When AgNaS3Si (Cc) is calculated with HSEsol, the ΔHf is -0.8 eV per atom.
We ran DFT-r2SCAN on Ba5Bi3 (P63/mcm) (no spin) and found that its crystallographic density Dx is 5.99 g/cm3, its atomization energy per atom is 3.25 eV per atom and its DOS(EF) is 0.43 per eV per atom. When Ba5Bi3 (Mn5Si3 type, P63/mcm) is measured, the density is 6.31 g/cm³ (X-ray diffraction).
When Al3Re2Si (C2) (spin polarization neglected) is calculated with DFT-r2SCAN, the modulus of elasticity in shear is 109 GPa and the elastic modulus is 280 GPa.
When TaNbN2 (P-6m2) (1 + 1 superlattice) is calculated with DFT-PBEsol, the ΔHf is -1.3 eV per atom.
We ran DFT-r2SCAN on TaMoCN (P3m1) and found that its volume per atom is 11 Å3/atom.
We ran DFT-r2SCAN on CoHf (Pnma) and found that its volume per atom is 16 Å3/atom. Experiment gives CoHf (Pm-3m) a volume of 15.84 Å³/atom (diffraction).
When γ-manganese(IV) oxide (C2/m) (transition: Curie) is calculated with r2SCAN+U fit to orders, the Weiss temperature θ from a fit to spin-configuration energies is -73 K and the width of the magnon spectrum from mapping the energies of magnetic orders onto a spin model is 31 meV. In the lab, MnO2 (phase not stated) shows a Curie-Weiss temperature of -480 K.
We ran DFT-r2SCAN on NaInBi2 (P4/mmm) and found that its computed band gap is 0.0 eV.